Calculated properties

## orthorhombic MoO3(100)/tetragonal Cu2ZnSiTe4(001) heterojunction
r²SCAN+rVV10 with HSE06 band edges results
VBO (MoO3 − Cu2ZnSiTe4): -2.32 eV
CBO (MoO3 − Cu2ZnSiTe4): 0.01 eV

## Sc6Te2S (C2/m)
r²SCAN results
λ_ep: 0.37
percentage of the electron-phonon coupling constant λ from the three lowest branches: 22 %
superconducting transition temperature: 0.16 K
anisotropic superconducting transition temperature: 0.31 K
Tc (McMillan): 0.19 K
Allen–Dynes T_c: 0.20 K

## Ga2ZnMgLa (I-4m2)
r²SCAN results
ε_1 at 633 nm: 0.06
imaginary part of the dielectric function at 633 nm: 22

## Sr2Cu4Ge3Sb (P-4m2)
r²SCAN results
Fermi-level DOS including spin-orbit effects: 0.39 per eV per atom

## Au2Er5Sb (I4/mcm)
r²SCAN results
L*: 75
a*: 3
b* (CIELAB color): 8
C* value in CIELAB color space: 8

## GaCoSc (C2/m)
r²SCAN results
V_zz(Sc): 1.86 ×10²¹ V/m²
scandium electric field gradient (EFG) asymmetry parameter: 0.96
unsigned quadrupole coupling constant (QCC) of Sc: 9.89 MHz
highest ν_NQR(Sc): 1.91 MHz
V_zz(Co): 5.03 ×10²¹ V/m²
cobalt electric field gradient (EFG) asymmetry parameter: 0.63

## Al6Ga12In (R-3m)
r²SCAN results
V_zz(In): -9.73 ×10²¹ V/m²
indium electric field gradient (EFG) asymmetry parameter: 0.00
unsigned quadrupole coupling constant (QCC) of In: 182 MHz
highest ν_NQR(In): 30.3 MHz
V_zz(Al): 0.66 ×10²¹ V/m²
aluminum electric field gradient (EFG) asymmetry parameter: 0.84

## HgCu2SiTe2S2 (C2), Mg-on-Cu substitution (Mg_Cu), growth conditions giving the lowest defect formation energy
r²SCAN with HSE06 band edges results
defect formation energy at mid-gap: 0.83 eV

## orthorhombic PtSi(100)/orthorhombic FeB(001)
r²SCAN+rVV10 results
work of separation W_sep: 2.88 J/m²
shortest film–substrate distance: 2.03 Å
contact potential difference: 0.392 eV

## C11H11N3S2 (P-1)
r²SCAN+rVV10 results
electron band mass: 5.70 mₑ

## monoclinic CaTiSiO5(100)/cubic InP(111)B heterojunction
r²SCAN+rVV10 with HSE06 band edges results
VBO (CaTiSiO5 − InP): -3.86 eV
CBO (CaTiSiO5 − InP): -0.502 eV

## TaSnVS6 (Cm)
r²SCAN+D3(BJ) results
DOS within ~0.2 eV of E_F: 0.151 states/eV per atom
spin polarisation near the Fermi level: 94.31 %
maximum local spin moment: 1.669 Bohr magnetons

## non-crystalline TiO2-HfO2-GeO2 (37 mol% HfO2 and 5 mol% GeO2, balance TiO2)
r²SCAN+rVV10 results
remark: a learned potential made the glass; this method failed its lab check; its conductivities tend to be low
Allen-Feldman thermal conductivity at 300 K: 0.944 W m⁻¹ K⁻¹
D_th at 300 K: 0.369 mm²/s

## Ti5Pd6Sn (Immm)
r²SCAN results
Fermi-level DOS including spin-orbit effects: 0.72 per eV per atom

## PdCoNiS4 (Imma)
r²SCAN results
small-sphere absorption in water over the 400–700 nm range: 17 μm²/μm³
small-sphere absorption in water over the 700–1350 nm range: 5.7 μm²/μm³

## iron platinum (FePt) (I4_1/amd)
r²SCAN results
largest atomic magnetic moment: 3.28 Bohr magnetons
magnetisation μ_0M: 1.50 T
abs(P(E_F)): 63 %
energy by which FM order is favored over the best competing order: 50 meV per magnetic atom
experiment: FePt (P4/mmm): ordered moment = 2.8 μB (for Fe), saturation magnetisation = 1.43 T (298 K)